{"formula": "monoclinic C26H19N3O6", "sg": "C2, No. 5", "xc": "HSE", "calculated VBM–CBM gap [eV]": 3.15}
{"formula": "SrZn2Sb2", "sg": "P-3m1", "xc": "GW (G0W0 from HSE06)", "calculated VBM–CBM gap [eV]": 0.54, "experiment": "band gap 0.27 eV (polycrystal, thermal gap from the Seebeck maximum)"}
{"formula": "tetragonal In2CdF4", "sg": "I4/mmm, No. 139", "xc": "GLLB-SC", "calculated VBM–CBM gap [eV]": 1.58}
{"formula": "orthorhombic In2SiO3", "sg": "Pmma, No. 51", "xc": "r²SCAN", "calculated VBM–CBM gap [eV]": 0.00}